Simulation summary

| formula | symmetry | system | method | remark | net moment [μB/atom] | experimental value |
|---|---|---|---|---|---|---|
| IrMoO6 | P21/c | - | r2SCAN meta-GGA | - | 0.0 | - |
| ErFSe | P4/nmm, #129 | lattice parameters set to ErSF values | HSE06 hybrid DFT | - | 1.0 | - |
| Au4HfK2Y | P4/mmm, #123 | - | DFT (PBEsol) | - | 0.0 | - |
| As5GaSn3 | P21, #4 | - | r2SCAN+rVV10 | - | 0.0 | - |
| Hf2CrAl | P4/mmm | - | r2SCAN meta-GGA | - | 0.2 | - |
| K3PaTe6Ti2 | C2/m, #12 | - | r2SCAN+rVV10 | - | 0.3 | - |
| Ag2ZnIn2S5 | C2221 | - | r2SCAN meta-GGA | - | 0.0 | - |
| Tl2AuBr4 | P4/mmm | - | r2SCAN+rVV10 | - | 0.0 | - |
| Li3B4O6N | R3 | - | r2SCAN meta-GGA | - | 0.0 | - |
| CaFe3Ti4O12 | R3 | - | r2SCAN+U | the magnetic order is undecided | 0.6 | - |
| BiClMnS2 | Pnma, #62 | - | r2SCAN meta-GGA | - | 0.0 | - |
| Ir7La2 | R-3m, #166 | - | r2SCAN meta-GGA | - | 0.0 | - |
| SrCaMnNbO6 | I-4m2 | - | r2SCAN+U | - | 0.0 | - |
| As8CdGa6Ge | P-42m, #111 | - | r2SCAN meta-GGA | - | 0.0 | - |
| As2CCa5 | P-62m, #189 | - | r2SCAN meta-GGA | - | 0.0 | - |
| Mg3Rh2Sb4 | Cc | - | r2SCAN+rVV10 | - | 0.0 | - |
| Cl3Ti | - | 2D sheet, +4% uniaxial strain along the shortest lattice vector | DFT (PBEsol) | - | 0.2 | - |
| BaSrCoO4 | P21/m | - | r2SCAN+U | - | 0.0 | - |
| EuC2 | I4/mmm | - | PBEsol+U+SOC | - | 2.3 | EuC2 (C2/c): saturation moment per atom 2.233 μB (ceramic, 2.5 K, vibrating sample magnetometry up to 14 T) |
| C2CsMnO6 | P-1, #2 | - | r2SCAN+U | - | 0.0 | - |
| CuCrO2 | Cmcm | at 3 GPa | DD-r2SCANH | - | 0.0 | - |
| Cs2SnZn | Cmcm, #63 | - | HSE06 hybrid DFT | - | 0.0 | - |
| RhSn3Sr3 | C2/m, #12 | - | r2SCAN+rVV10 | - | 0.0 | - |
| NpRu2Si2 | I4/mmm | - | DFT (PBEsol) | - | 0.7 | - |
| BaO17V10 | C2/c, #15 | - | r2SCAN+U | the magnetic order is undecided | 0.4 | - |
| Mg30MnO32Ti | P4/mmm, #123 | - | r2SCAN+U | - | 0.0 | - |
| BN | F-43m, #216 | - | r2SCAN meta-GGA | - | 0.0 | - |
| 6H hexagonal perovskite BaGeO3 | - | - | r2SCAN meta-GGA | - | 0.0 | - |
| Al2Ge2O7 | C2/c, #15 | - | HSE06 hybrid DFT | - | 0.0 | - |
| CoCuF6Na2 | P21/c, #14 | - | r2SCAN+U | - | 0.2 | - |
| La2PuRb3Se6 | C2/m, #12 | - | r2SCAN+rVV10 | - | 0.4 | - |
| Cu2LaSn2Y | P3m1, #156 | - | r2SCAN meta-GGA | - | 0.0 | - |